DFT results

Task: estimate the DFT-LDA result for scheelite-type SrMoO4 in I41/a (remark: of the electrons alone, at long wavelengths).
Answer: optical index n 1.97 and birefringence δ 0.0122
In the lab, it shows a refractive index of 1.91 (at 589 nm).

Task: estimate the HSE result for β-lead difluoride (single point on the r2SCAN geometry) (remark: on the structure from r²SCAN, of the electrons alone, at long wavelengths).
Answer: optical index n 1.74 and birefringence δ 0.000
Measurements on it find a refractive index of 1.767 (CaF2 type, at 589 nm).

Task: estimate the r2SCAN0, of the electrons alone, at long wavelengths result for GaSiO3 in I4_1/a.
Answer: optical index n 1.612 and birefringence δ 0.013

Task: estimate the r2SCANh result for scheelite-type lead(II) tungstate (remark: of the electrons alone, at long wavelengths).
Answer: optical index n 2.09 and birefringence δ 0.0572
In the lab, PbWO4 (I41/a) shows a refractive index of 2.269 (stolzite, at 589 nm) and a size of the birefringence of 0.08 (stolzite, at 589 nm).

Q: What does r2SCAN with independent particles and r2SCAN's gap, at long wavelengths give for rock salt cesium fluoride in Fm-3m (single point on the r2SCAN geometry)?
A: The optical index n is 1.56 and the birefringence δ is 0.000.
As measured, it has a refractive index of 1.478 (291 K).

Task: estimate the BLYP result for t-zirconium oxide (remark: of the electrons alone, at long wavelengths).
Answer: optical index n 2.31 and birefringence δ 0.179
When ZrO2 (baddeleyite, P21/c) is measured, the size of the birefringence is 0.07 (single crystal, at 589 nm). When ZrO2 (tetragonal, P42/nmc) is measured, the refractive index is 2.05 (film, visible region, approximate).

Task: estimate the HSE06, on the structure from r2SCAN+U, of the electrons alone, at long wavelengths result for CaVO3 in P21/c.
Answer: optical index n 2.451 and birefringence δ 0.116

Task: estimate the r²SCAN result for scheelite strontium tungstate in I4_1/a (structure relaxed with r2SCAN+rVV10) (remark: of the electrons alone, at long wavelengths).
Answer: optical index n 1.84 and birefringence δ 0.0103
Experiment gives it a refractive index of 1.8719 (at 589 nm, along c).

Task: estimate the r2SCAN+D3 result for bixbyite indium sesquioxide in Ia-3 (remark: of the electrons alone, at long wavelengths).
Answer: optical index n 2.07 and birefringence δ 0.000
In the lab, In2O3 (Ia-3) shows a refractive index of 1.95 (at 1250 nm).

Q: What does revPBE+D3 give for orthorhombic terbium manganite (remark: of the electrons alone, at long wavelengths)?
A: The optical index n is 2.91 and the birefringence δ is 0.379.

Task: estimate the DFT-LDA result for BaNd2ZnO5 in I4/mcm (remark: of the electrons alone, at long wavelengths).
Answer: optical index n 2.21 and birefringence δ 0.0268

Q: What does r²SCAN give for B1 lithium chloride (r2SCAN-D4 optimized structure) (remark: of the electrons alone, at long wavelengths)?
A: The optical index n is 1.69 and the birefringence δ is 0.000.
When it is measured, the refractive index is 1.662 (at 589.3 nm, immersion method).

Q: What does r²SCAN give for Nb3Sb2Te5 in I-43m?
A: The optical index n is 4.648.